Calculated properties

Formula	Space group	System	Functional	Remark	Result	expt.
Rh3Bi4	C2/m, #12	-	r²SCAN	-	G 27 GPa; Young's modulus 72 GPa	-
GeSe2	Fdd2, #43	holes	HSE06 with spin–orbit coupling	-	thermoelectric power at 300 K and a carrier density of 1e+18 cm⁻³ 671 μV K⁻¹; thermoelectric power at 300 K and a carrier density of 1e+19 cm⁻³ 473 μV K⁻¹; thermoelectric power at 300 K and a carrier density of 1e+20 cm⁻³ 282 μV K⁻¹; thermoelectric power at 300 K and a carrier density of 1e+21 cm⁻³ 117 μV K⁻¹	-
Rb3LiV2F9	C2/m	-	r2SCAN+U	-	average volume per atom 14.0 Å3/atom	-
LaTaO4	Cmc2_1, #36	F at the O position (F(O)), 4a site (0, 0.34, 0.78), most favorable growth conditions for the defect	r2SCAN with HSE06 band edges	further charges may be stable; The perfect crystal gains by a distortion that a defect or a carrier set off in another calculation, so it is probably unstable at 0 K, and these numbers are for the undistorted form	formation energy (charge +1, Fermi level at VBM) -3.59 eV	-
La4PtSeS2	Cmmm	-	PBEsol	-	density of states N(E) averaged over approximately E_F ± 0.4 eV 0.656 states/eV per atom; ΔE relative to the P2/m configuration -0.887 meV/atom	-
Zr3Al4C6	R-3m, #166	Al(i) diffusion, path: the easiest	r2SCAN on a learned potential's paths	-	migration barrier 1.15 eV	-
1T-GeS2	P-3m1	-	SCAN	doubtful: it includes the strain energy of another functional's geometry	heat of formation -0.26 eV per atom	GeS2 (phase not stated): formation enthalpy -125.4 kJ/mol, or -0.4332 eV/atom (298 K)
SmSF	P4/nmm, #129	P = 12 GPa	r²SCAN	-	average volume per atom 15.8 Å3/atom	SmSF (P4/nmm) at ambient pressure: volume 17.29 Å³/atom (diffraction)
La3ZrPd12	P4/mmm, #123	-	r²SCAN	-	D(E_F) 0.21 per eV per atom	-
Ca2PbNpO6	R3, #146	-	HSE06	-	theoretical energy gap 3.17 eV	-
Mn2CoAl2B2(131) surface	Cmmm, #65	-	r²SCAN	-	surface energy γ 2.32 J m⁻²	-
GaNb3O9	Pmc2_1, #26	-	r²SCAN	-	splitting of the top two valence bands 0.00 eV	-
Lu/InGaP2 (001)	-	-	r2SCAN with HSE06 band edges	this method failed a lab check: a barrier's change between two contacts on one III–V crystal; this method failed a lab check: a barrier's change between two nitrides or other such compounds on Si or Ge	electron injection barrier 0.48 eV; hole injection barrier 1.25 eV	-
C8H16CuF6N4O4V	P2/c	-	r2SCAN+rVV10	-	Néel temperature T_N 8.5 K; magnetic transition temperature from mean-field theory (MFT) 15 K; Weiss constant θ -10 K; spin wave (SW) bandwidth W_SW 9.0 meV; spin-wave velocity v_sw (maximum) 1.6 km/s; lowest magnon propagation speed 0.81 km/s	-
Zr2AgAl	I4/mmm, #139	-	r²SCAN	-	heat of formation -0.25 eV per atom	-
NdSmMn4Ge4	P4/mmm, #123	-	r²SCAN	-	average volume per atom 18.8 Å3/atom	-